First-principles data

r2SCAN gives the strontium protactinium molybdenum oxide SrPaMoO₆ in P3̄1c, no. 163 a Curie temperature (Tc) of 16 K, a mean-field critical temperature of 20 K, a θ_CW of 20 K, a total magnon bandwidth W_mag of 14 meV, a spin-wave exchange stiffness D of 55 meV Å² and an exchange stiffness of 0.16 pJ/m.
r2SCAN+rVV10 gives C₂₁H₁₅BiO₆ in R3, no. 146 an energy above the convex hull of 173 meV atom⁻¹, an energy of cohesion of 5.33 eV/atom, a mass density of 2.26 g/cc and a formation energy per atom including spin-orbit coupling of -0.286 eV/atom.
r2SCAN gives ordered Ca₂AsCl₀.₅I₀.₅ in R3̄m, no. 166 a cell volume per atom of 28.9 Å^3/atom.
r2SCAN and r2SCAN+rVV10 predicts that AgGaGeSe4 in I-4 (remark: signs depend on the cell's orientation) has a Pockels coefficient r41 of 5.56 pm/V, a Pockels coefficient r63 of 3.79 pm/V, a Pockels coefficient r51 of -0.56 pm/V and a Pockels coefficient r13 of -0.13 pm/V.
r2SCAN+rVV10 predicts that the sodium cerium bromide NaCeBr₄ in C2/m, no. 12 has a magnetization of 0.058 T.
r2SCAN gives the titanium ruthenium oxide TiRu₇O₁₆ in Immm, no. 71 (remark: may be too low, without LO-TO splitting) a high-frequency edge of the phonon DOS of 729 cm-1.
r2SCAN gives YSbO₄ in P2₁/c, no. 14 an yttrium electric field gradient (V_zz) of 7.72 ×10²¹ V/m², a (V_xx − V_yy)/V_zz at the Y site of 0.83, an antimony electric field gradient (V_zz) of 6.09 ×10²¹ V/m², a (V_xx − V_yy)/V_zz at the Sb site of 0.40, a Sb quadrupolar coupling magnitude of 80.0 MHz and a maximum antimony nuclear quadrupole resonance (NQR) frequency of 23.3 MHz.
r2SCAN predicts that NiPdAs in Pnma has a σ_abs/V for a small spherical nanoparticle in water at λ = 400–700 nm of 18 μm²/μm³ and a σ_abs/V for a small spherical nanoparticle in water at λ = 700–1350 nm of 5.0 μm²/μm³.
r2SCAN predicts that the lanthanum cobalt gallium nitride LaCoGaN in P4/nmm, no. 129 has a plasma energy of 2.91 eV, a Fermi velocity v_F (rms) of 3.75 ×10⁵ m/s, an interconnect figure of merit ρλ of 23.2 ×10⁻¹⁶ Ω m², an ω_p,min of 1.94 eV, a largest intraband plasma frequency of 3.29 eV and a ρ_0λ along the best axis of 18.7 ×10⁻¹⁶ Ω m².
PBE gives L12 ThRh₃ a formation energy from the elements of -0.69 eV/atom. In experiments on it, the formation enthalpy is -241 kJ/mol (high-temperature direct synthesis calorimetry).
r2SCAN gives the Tb-Ni-Ga compound Tb₆Ni₂Ga in Immm, no. 71 a Bader volume averaged over Tb sites of 23.1 Å³, a Bader volume averaged over Ni sites of 23.8 Å³ and a Bader volume averaged over Ga sites of 35.1 Å³.
r2SCAN gives Sc4SnBiN in Cmcm a formation energy from the elements of -1.13 eV/atom.
HSE06 gives MnP5O15 in P21/m a largest unsigned sphere-projected magnetic moment among manganese sites of 2.55 μB and a largest unsigned sphere-projected magnetic moment among oxygen sites of 0.39 μB.
r2SCAN gives the Pt-Sn compound Pt₃Sn₄ in C2/m, no. 12 a σ_abs/V for a small spherical nanoparticle in water at λ = 400–700 nm of 13 μm²/μm³ and a σ_abs/V for a small spherical nanoparticle in water at λ = 700–1350 nm of 4.7 μm²/μm³.
HSE06 gives YZnAsO in P4/nmm (on the lattice of LaZnAsO) a computed lowest direct band-gap energy E_dir of 1.686 eV. Measurements on unstrained YZnAsO (P4/nmm) find a band gap of 1.9 eV (optical).
r2SCAN+U gives the barium iron titanium oxide BaFe₂TiO₆ in C2/m, no. 12 a max. atomic moment of 3.89 μB, a magnetization of 0.00 T and an energy of the lowest non-ferromagnetic order relative to the ferromagnetic state of -110.3 meV per magnetic atom.
r2SCAN gives the Ba-Mg-Pt compound BaMg₃Pt₂ in C2/m, no. 12 a second-order elastic constant C44 of 31.7 GPa, a second-order elastic constant C55 of 18.0 GPa, a second-order elastic constant C66 of 27.1 GPa, a second-order elastic constant C15 of -1.0 GPa, a second-order elastic constant C25 of 0.0 GPa and a second-order elastic constant C35 of -0.6 GPa.
PBEsol gives the titanium iridium oxide TiIrO₃ in R3̄m, no. 166 a computed band gap of 0.00 eV.
r2SCAN predicts that RaPdPoO6 in P312 has a NN Pd–O separation of 2.00 Å, a NN Po–O separation of 2.07 Å and a NN Ra–O separation of 2.76 Å.
r2SCAN predicts that the cesium titanium fluoride CsTiF₃ in Cmcm, no. 63 has a formation energy from the elements of -3.10 eV/atom.
r2SCAN+U+rVV10 predicts that the calcium copper fluoride CaCuF₄ in I4/mcm, no. 140 has a shear modulus of 39 GPa and a modulus of elasticity in tension of 102 GPa.
r2SCAN gives the La-Ir-Ag-Au compound La₂IrAgAu in P4/nmm, no. 129 a shear modulus of 24.9 GPa, a modulus of elasticity in tension of 67.1 GPa, a Poisson's ratio σ of 0.35, a mass density of 10.2 g/cc, a modulus of hydrostatic compression of 73.0 GPa and a universal anisotropy index A^U of 0.20.
HSE06 predicts that the Hᵢ defect in potassium gold antimonide K₃Au₃Sb₂ in R3̄m, no. 166 (remark: further charges may be stable) has a (-1/+1) level relative to the valence band maximum of 1.11 eV and a (-1/+1) level's depth below the conduction band minimum of 0.28 eV.
r2SCAN + SOC predicts that ordered Hf₀.₂Zr₀.₈Co in P4/mmm, no. 123 has a MAE of -0.015 meV per magnetic atom and a spin magnetisation of 0.36 T.